Calculated properties

At the r2SCAN with HSE06's shift level, amorphous 63.6SnO2-13.6Ga2O3-22.7ZnO (mol%) (remark: a learned potential made the glass) shows a refractive index at 633 nm of 2.026.
At the HSE06 level, Be8Ta3Ti (space group Fmmm) (remark: without LO-TO splitting) shows a highest zone-center phonon frequency of 726 cm-1.
At the r2SCAN level, Co5Pt4 (space group I4/mmm) shows a states at Fermi level with spin-orbit coupling of 0.80 per eV per atom and a cohesive energy with spin-orbit coupling of 4.96 eV/atom.
At the r2SCAN level, Hf2Zr2CN3 (space group R-3m) shows a density of 10.21 g/cm³, an energy above competing phases of 16 meV/atom, a cohesive energy of 7.51 eV/atom and a states at Fermi level of 0.27 per eV per atom.
At the r2SCAN with HSE06 band edges level, lanthanum on the calcium site (LaCa) in Ca3Cu2Zn2As4 (space group P-3m1) (site 1a at 0 0 0) shows a transition level above valence band (+1/0) of 0.35 eV and a transition level below conduction band (+1/0) of 0.32 eV.
According to r2SCAN+rVV10, NbTe3 (space group P2_1/m) has a calculated band gap with spin-orbit coupling of 0.00 eV.
At the r2SCAN with HSE06 band edges level, tellurium on the indium site (TeIn) in In6TeO12 (space group R-3) (in the growth that favours it most) (remark: further charges may be stable) shows a formation energy with Fermi level at valence band top (charge +3) of -5.61 eV, a formation energy with Fermi level at valence band top (charge +2) of -3.68 eV and a formation energy with Fermi level at valence band top (charge +1) of -1.91 eV.
In experiments on NaI (Fm-3m), the shear modulus is 8.4 GPa, the Young's modulus is 22 GPa, the Poisson's ratio is 0.27 (cubic, 293 K, polycrystal average from single-crystal data), the C11 is 30.1 GPa (at 300 K, on a single crystal) and the C12 is 9.12 GPa (single crystal, 300 K). At the HSE06+D3 level, NaI (space group Fm-3m) shows an isotropic shear modulus of 12.0 GPa, an isotropic Young's modulus of 30.2 GPa, an isotropic Poisson's ratio of 0.258, an elastic constant C11 of 47.5 GPa, an elastic constant C12 of 7.5 GPa and an elastic constant C13 of 7.5 GPa.